formula	symmetry	system	method	remark	result	measured
orthorhombic ZnTi2	Cmcm, orthorhombic	-	r2SCAN meta-GGA	-	ε_2 at 3 eV excluding the intraband (Drude) term 16; ε_2 at 5 eV excluding the intraband (Drude) term 6.7	-
orthorhombic GaBaF5	P2_12_12_1, orthorhombic	Si at the Ga position (Si_Ga)	r2SCAN with HSE06 band edges	further charges may be stable	charge-state transition level (+/0) referenced to the VBM 6.50 eV; charge-state transition level (+/0) under the CBM 2.04 eV	-
monoclinic Ga4Mg2Ca	C2/c, monoclinic	-	r2SCAN meta-GGA	-	B_0 53 GPa	-
NiAlAsSe	P3m1	-	r2SCAN+rVV10	-	theoretical density 5.42 g/cm3; E_compound − E_competing phases 64 meV atom⁻¹; E_coh 4.19 eV per atom; density of states at the Fermi level 0.26 per eV per atom	-
La3RuI3	P21/m	-	r2SCAN+rVV10	-	ε_2 at 3 eV excluding the intraband (Drude) term 7.8; ε_2 at 5 eV excluding the intraband (Drude) term 5.8	-
monoclinic ThAc2Rb3S6	C2/m, monoclinic	-	r2SCAN+rVV10	-	formation enthalpy -2.1 eV per atom	-
kieserite-type FeSO4·H2O	-	-	r2SCAN, Reuss's bound, as under hydrostatic pressure	-	B_0 47 GPa	bulk modulus 45.2 GPa (high-pressure XRD)
BOF	Cm	-	r2SCAN+rVV10	-	hull distance 81 meV atom⁻¹; E_coh 6.06 eV per atom; theoretical density 2.31 g/cm3	-
BaMg2F6	P4/mmm	-	r2SCAN meta-GGA	-	elastic shear modulus 28.8 GPa; modulus of elasticity 77.1 GPa; negative ratio of transverse to axial strain 0.34; theoretical density 3.84 g/cm3; inverse volume compressibility 79.5 GPa; A^U 0.94	-
MgNiSn2	Cmcm	-	r2SCAN meta-GGA	-	L* (CIELAB colour) 82; a* coordinate in CIELAB color space 1; colour coordinate b* 2; C*_ab 2	-
cubic GaPdIrMg	F-43m, cubic	-	r2SCAN meta-GGA	-	Fermi-level DOS including spin-orbit effects 0.37 per eV per atom	-
tetragonal Nb5Te4 (100) on monoclinic As2Se3 (010)	-	-	r2SCAN+rVV10	this method failed a lab check: work of separation	ideal work of separation (W_sep) 0.16 J m⁻²	-
rhombohedral SnMgO3	R3c, rhombohedral	Al at the Mg position (Al_Mg), under the most favorable growth conditions for the defect	r2SCAN with HSE06 band edges	-	formation energy ΔE_f with the Fermi level at the center of the bandgap -0.80 eV	-
orthorhombic Nb2TaTi2B6	Cmmm, orthorhombic	-	r2SCAN meta-GGA	-	ε_2 at 3 eV excluding the intraband (Drude) term 16; ε_2 at 5 eV excluding the intraband (Drude) term 12	-
monoclinic TiHfTe4	P2/m, monoclinic	-	rev-vdW-DF2	-	formation enthalpy -0.8 eV per atom	-
tetragonal MoBeO4	I-4, tetragonal	-	r2SCAN+rVV10	-	elastic shear modulus 11 GPa; modulus of elasticity 22 GPa	-
tetragonal Ni4LuAs2	P4_2/mnm, tetragonal	-	r2SCAN meta-GGA	-	B_0 166 GPa	-
ThGeS4	I41/a	(101) surface	the study of adsorption in HSE06+D4 (starting from r2SCAN+rVV10's structures)	-	E_ads of CO (HSE06+D4) -0.71 eV	-
Cd2Sb2O7	Fd-3m	-	an optimally tuned hybrid (PBE-based)	-	SR exact-exchange weight from optimal tuning 23.3 %; spread Ω of the Wannier function used in the optimal tuning 1.13 Å²	-
ZnGa4	Fmmm	-	r2SCAN meta-GGA	-	optical absorption per unit volume of a small spherical particle in water between 400 and 700 nm 2.6 μm²/μm³; optical absorption per unit volume of a small spherical particle in water between 700 and 1350 nm 0.56 μm²/μm³	-
cubic MnN2O6	Pa-3, cubic	-	r2SCAN+U	-	dE_g/dP -41.7 meV/GPa; theoretical band gap volume deformation potential 1.40 eV; theoretical volume deformation potential of the minimum direct band gap 1.18 eV; volume dependence of the magnetic moment, ∂ln m/∂ln V 0.02; inverse volume compressibility 33.7 GPa	-
rhombohedral Al3ZnSc4	R-3m, rhombohedral	-	r2SCAN meta-GGA	-	superconducting Tc (mu* = 0.10) 0.00 K; superconducting Tc (mu* = 0.16) 0.00 K	-
cubic ZnHg3S4	P-43m, cubic	-	r2SCAN+rVV10	-	energy separation between the two highest valence bands 0.00 eV	-
MgAg5Ga2	I4/mmm	-	r2SCAN meta-GGA	-	ε_2 at 0.5 eV excluding the intraband (Drude) term 65; ε_2 at 0.75 eV excluding the intraband (Drude) term 41; ε_2 at 1 eV excluding the intraband (Drude) term 36; ε_2 at 1.25 eV excluding the intraband (Drude) term 27; ε_2 at 1.5 eV excluding the intraband (Drude) term 14; ε_2 at 2 eV excluding the intraband (Drude) term 5.8	-